| compound | space group | functional | mean atomic volume [Å³/atom] | observed |
|---|---|---|---|---|
| NbO2 | P-1 | r2SCAN meta-GGA | 12.8 | NbO2 (I41/a): volume 11.72 Å³/atom (diffraction) |
| orthorhombic Y2Mn3Ge4 | Cmce, No. 64 | r2SCAN meta-GGA | 18.4 | - |
| tetragonal La2CeSi2 | P4/mbm, No. 127 | r2SCAN meta-GGA | 27.6 | - |
| Cr2Pt9In | P4/mmm | r2SCAN meta-GGA | 15.3 | - |
| orthorhombic ordered In0.5Ga0.5As0.25Sb0.75 | Pmm2, No. 25 | HSE06 hybrid DFT | 30.3 | - |
| hexagonal Sr3PdSn3Bi2 | P-62m, No. 189 | DFT (PBEsol) | 29.1 | - |
| orthorhombic GeBr3Cl | Pmn21, No. 31 | r2SCAN+rVV10 | 32.8 | - |
| Hf2TiSiO8 | P2/m | DFT (PBEsol) | 10.7 | - |
| tetragonal Zr4AuIn3 | P4/mmm, No. 123 | r2SCAN meta-GGA | 21.2 | - |
| Gd3InSi | I4/mcm | r2SCAN meta-GGA | 26.8 | - |
| cubic SrCu7O12 | Im-3, No. 204 | r2SCAN meta-GGA | 9.6 | - |
| monoclinic Cu3Au5In | Cm, No. 8 | DFT (PBEsol) | 15.6 | - |
| orthorhombic Y2AuGa3 | Fmmm, No. 69 | r2SCAN meta-GGA | 20.8 | - |
| cubic ordered Ba0.5Sr0.5NbO3 | Fm-3m, No. 225 | MACE-MPA-0 (machine-learned potential) | 13.9 | - |
| monoclinic Eu3GaO | P21/m, No. 11 | r2SCAN meta-GGA | 24.3 | - |
| orthorhombic BaRh3Si2 | Imma, No. 74 | r2SCAN meta-GGA | 17.1 | - |